Simulation summary

Q: What does MACE-MPA-0 (machine-learned potential) give for NaC (Immm, no. 71)?
A: The volume is 17.7 Å³/atom.
In experiments on it, the volume is 18.05 Å³/atom (diffraction).